When Y6Ge2PSe3 (C2/m) is calculated with r2SCAN, the formation energy from the elements is -1.78 eV/atom. We ran r2SCAN on Na6InF12 (R-3) and found that its formation energy from the elements is -2.46 eV/atom. When YScMg6 (P4/mmm) is calculated with r2SCAN, the formation energy from the elements is -0.06 eV/atom. We ran r2SCAN on ZrCoRuGa (F-43m) and found that its formation energy from the elements is -0.50 eV/atom. We ran PBEsol on TaAg6Pt2 (Immm) and found that its formation energy from the elements is 0.10 eV/atom. We ran r2SCAN on Pb6Se2S3 (C2) and found that its formation energy from the elements is -0.52 eV/atom. We ran r2SCAN on Nb6Cu7 (R-3m) and found that its formation energy from the elements is 0.02 eV/atom. We ran HSE06 on 5H-BaVO3 (remark: doubtful: it includes the strain energy of another functional's geometry) and found that its formation energy from the elements is -2.72 eV/atom. When BaPbPCl (R3m) is calculated with PBEsol, the formation energy from the elements is -1.22 eV/atom. We ran r2SCAN on U3Cu4Ge4 (Immm) and found that its formation energy from the elements is -0.37 eV/atom. When Mg7Cd7Zn13SnTe28 (C2) is calculated with HSEsol, the formation energy from the elements is -0.64 eV/atom. We ran PBEsol on CrVO4-type indium(III) phosphate and found that its formation energy from the elements is -2.09 eV/atom. We ran r2SCAN+rVV10 on Y8As3PSe3 (R-3m) and found that its formation energy from the elements is -1.84 eV/atom. When Cs2LiInF6 (Fm-3m) is calculated with r2SCAN, the formation energy from the elements is -3.00 eV/atom. We ran r2SCAN on a random solid solution of MgTaBiO6 (P4_2/mnm) and found that its formation energy from the elements is -2.24 eV/atom. We ran PBE on 1T-vanadium dichloride and found that its formation energy from the elements is -1.23 eV/atom. As measured, it has a formation enthalpy of -110 kcal/mol (CdI2 type, 298 K). We ran r2SCAN on Gd2PtAl6Si4 (R-3m) and found that its formation energy from the elements is -0.57 eV/atom. We ran HSE06 on BaAl2HfO6 (R-3) and found that its formation energy from the elements is -3.27 eV/atom. When HgSb4S8 (C2/c) is calculated with BLYP (remark: it relaxed far from the starting structure), the formation energy from the elements is -0.19 eV/atom. When Mn7Ni (I4/mmm) is calculated with PBEsol (remark: not the ground state; doubtful), the formation energy from the elements is 0.00 eV/atom. We ran r2SCAN+rVV10 on C28H24Cl2CuN16O8 (P-1) and found that its formation energy from the elements is 0.05 eV/atom. When MnCu2Ag2ZnAl2 (P4mm) (superlattice, 1/1 stacking) is calculated with PET-OMat-S (machine-learned potential), the formation energy from the elements is -0.08 eV/atom. When antifluorite silver(I) telluride (Fm-3m) is calculated with r2SCAN, the formation energy from the elements is -0.05 eV/atom. In the lab, Ag2Te (P21/c) shows a formation enthalpy of -37.3 kJ/mol. We ran r2SCAN on Nb2WCN2 (Amm2) and found that its formation energy from the elements is -0.76 eV/atom.